HSE run on NaMnP in P4/nmm finished: V/N = 20 A^3/atom
r²SCAN+rVV10 run on CsTlF2 in P21/m, (001) surface finished: E_surf = 0.2 J/m2
r²SCAN run on As3POS5 in Cm finished: mass per unit volume = 2.62 g/cm3, formation energy with respect to competing phases = 44 meV per atom, E_coh = 3.38 eV per atom
GGA-PBE run on rutile GeO2 in P42/mnm finished: V/N = 10 A^3/atom; vs experiment: volume = 9.22 Å³/atom (diffraction)
r²SCAN+rVV10 run on AgP3 in I-42d finished: total magnetic moment per atom = 0.0 Bohr magnetons per atom
AM05 run on LaCaNaCl6 in P312 finished: single-crystal elastic constant C13 = 24.09 GPa, single-crystal elastic constant C33 = 33.92 GPa, single-crystal elastic constant C44 = 16.27 GPa
r²SCAN run on CuTl3I4 in I-43m finished: total magnetic moment per atom = 0.0 Bohr magnetons per atom
r²SCAN run on K2ZnI4 in P21 finished: mass per unit volume = 3.55 g/cm3, formation energy with respect to competing phases = 13 meV per atom, E_coh = 2.45 eV per atom